First-principles data

Crystal; Space group; Functional; Result; measured
LaNiO3; Imma; r²SCAN+U; "hull distance 0.0 meV/atom; N(EF) 0.13 per eV per atom; Sommerfeld parameter γ from the bare DOS at EF 1.45 mJ/(mol K²); ρ_calc 7.17 g/cm^3"; "LaNiO3 (R-3c): Sommerfeld coefficient = 11.7 mJ/(mol K²) (on a single crystal); LaNiO3 (rhombohedral, R-3c): density = 7.219 g/cm³"
Zn₅Ga₆ intermetallic; No. 12; r2SCAN; "hull distance 87 meV/atom; E_coh 2.13 eV/atom; N(EF) 0.24 per eV per atom; Sommerfeld parameter γ from the bare DOS at EF 6.3 mJ/(mol K²); ρ_calc 6.46 g/cm^3"; -
MoNi₂ intermetallic; No. 63; r2SCAN; "hull distance 2 meV/atom; E_coh 5.03 eV/atom; N(EF) 0.49 per eV per atom; Sommerfeld parameter γ from the bare DOS at EF 3.48 mJ/(mol K²); ρ_calc 9.83 g/cm^3"; -
Sr₂NiCu₃Sn₄ intermetallic; No. 115; r2SCAN; "hull distance 37 meV/atom; E_coh 3.65 eV/atom; N(EF) 0.45 per eV per atom; Sommerfeld parameter γ from the bare DOS at EF 10.5 mJ/(mol K²); ρ_calc 6.84 g/cm^3; spin-orbit-corrected formation energy per atom -0.357 eV/atom"; -
Sr4Ca5; I4/mmm; r2SCAN; "hull distance 26 meV/atom; E_coh 1.94 eV/atom; N(EF) 1.07 per eV per atom; Sommerfeld parameter γ from the bare DOS at EF 22.77 mJ/(mol K²); ρ_calc 2.08 g/cm^3"; -
Y₇Ga₃N₂ (yttrium gallium nitride); No. 65; r2SCAN; "hull distance 77 meV/atom; E_coh 4.90 eV/atom; N(EF) 0.35 per eV per atom; Sommerfeld parameter γ from the bare DOS at EF 9.7 mJ/(mol K²); ρ_calc 5.44 g/cm^3"; -
NbCoSi; Pnma; r2SCAN; "hull distance 0.0 meV/atom; E_coh 5.97 eV/atom; N(EF) 0.25 per eV per atom; Sommerfeld parameter γ from the bare DOS at EF 1.77 mJ/(mol K²); ρ_calc 7.55 g/cm^3"; -
La8As3P3N; R-3m; r²SCAN+rVV10; "hull distance 70 meV/atom; E_coh 5.51 eV/atom; N(EF) 0.40 per eV per atom; Sommerfeld parameter γ from the bare DOS at EF 14.1 mJ/(mol K²); ρ_calc 5.53 g/cm^3"; -
Zr₃FeIr₂ZnAl₂; No. 38; r2SCAN; "hull distance 119 meV/atom; E_coh 5.63 eV/atom; N(EF) 0.65 per eV per atom; Sommerfeld parameter γ from the bare DOS at EF 13.86 mJ/(mol K²); ρ_calc 9.13 g/cm^3; spin-orbit-corrected formation energy per atom -0.670 eV/atom"; -
BaInGa3; I4mm; r2SCAN; "hull distance 30 meV/atom; E_coh 3.07 eV/atom; N(EF) 0.30 per eV per atom; Sommerfeld parameter γ from the bare DOS at EF 3.60 mJ/(mol K²); ρ_calc 6.26 g/cm^3"; -
ScIr₄B (scandium iridium boride); No. 191; r2SCAN; "hull distance 265 meV/atom; E_coh 6.86 eV/atom; N(EF) 0.70 per eV per atom; Sommerfeld parameter γ from the bare DOS at EF 9.96 mJ/(mol K²); ρ_calc 15.34 g/cm^3; spin-orbit-corrected formation energy per atom -0.406 eV/atom"; -
La₄Sn₂C (lanthanum tin carbide); No. 139; r2SCAN; "hull distance 45 meV/atom; E_coh 4.95 eV/atom; N(EF) 0.12 per eV per atom; Sommerfeld parameter γ from the bare DOS at EF 2.03 mJ/(mol K²); ρ_calc 6.02 g/cm^3; spin-orbit-corrected formation energy per atom -0.692 eV/atom"; -
LaZn3Ti4O12; Im-3; r²SCAN+U; "hull distance 60 meV/atom; N(EF) 0.14 per eV per atom; Sommerfeld parameter γ from the bare DOS at EF 6.6 mJ/(mol K²); ρ_calc 5.63 g/cm^3"; -
Sc₂TiCu intermetallic; No. 123; r2SCAN; "hull distance 98 meV/atom; E_coh 4.21 eV/atom; N(EF) 1.01 per eV per atom; Sommerfeld parameter γ from the bare DOS at EF 9.48 mJ/(mol K²); ρ_calc 4.36 g/cm^3"; -
La₃Ni₄Si₄ (lanthanum nickel silicide); No. 71; r2SCAN; "hull distance 11 meV/atom; E_coh 5.22 eV/atom; N(EF) 0.79 per eV per atom; Sommerfeld parameter γ from the bare DOS at EF 20.4 mJ/(mol K²); ρ_calc 6.24 g/cm^3"; -
LaInBi₃ intermetallic; No. 11; r²SCAN+rVV10; "hull distance 122 meV/atom; E_coh 3.33 eV/atom; N(EF) 0.32 per eV per atom; Sommerfeld parameter γ from the bare DOS at EF 3.70 mJ/(mol K²); ρ_calc 9.06 g/cm^3; spin-orbit-corrected formation energy per atom -0.426 eV/atom"; -